First-principles data

Calculations on Ag1 Br6 Li2 Sb1 (space group R3, no. 146) with r2SCAN+rVV10 yield a V/N of 26 A^3/atom.
With PET-MAD-S 1.6 (machine-learned potential), we obtain for KTlSi (space group P-6m2) a V/N of 32 A^3/atom.
Calculations on the gallium aluminum phosphide Ga2AlP3 (space group P3m1, no. 156) with LDA yield a V/N of 20 A^3/atom.
Calculations on a statistically disordered mixed crystal of (WxNi1−x)2B (x = 0.75) (space group I4/mcm, no. 140) with r2SCAN (remark: The cell didn't keep the structure that is given, since the atoms of one kind of site moved 0.15 Å together, so its values are those of a distorted form) yield a V/N of 12 A^3/atom.
With r2SCAN+rVV10, we obtain for the platinum iodide PtI3 (space group C2/c, no. 15) a V/N of 33 A^3/atom.
With PBEsol+D3(BJ), we obtain for Al1 Cd2 N1 O2 (space group Cmc21, no. 36) a V/N of 14 A^3/atom.
Calculations on the Hf-Zr compound HfZr2 (space group P-6m2, no. 187) with r2SCAN yield a V/N of 23 A^3/atom.
Calculations on La3 N11 Si6 (space group P4bm, no. 100) with r2SCAN yield a V/N of 13 A^3/atom. In the lab, it shows a volume of 12.59 Å³/atom (293 K, diffraction).
With PET-OMat-S (machine-learned potential), we obtain for the Ni-Pt compound NiPt (space group Amm2, no. 38) a V/N of 13 A^3/atom.
With PBEsol, we obtain for the hafnium zirconium oxide Hf3ZrO8 (space group Cc, no. 9) a V/N of 10 A^3/atom.
With r2SCAN, we obtain for OsAl2 (space group P6422) (no spin) a V/N of 14 A^3/atom.
Calculations on AlMo2(BO3)3 (space group P-3c1) with r2SCAN+U yield a V/N of 9 A^3/atom.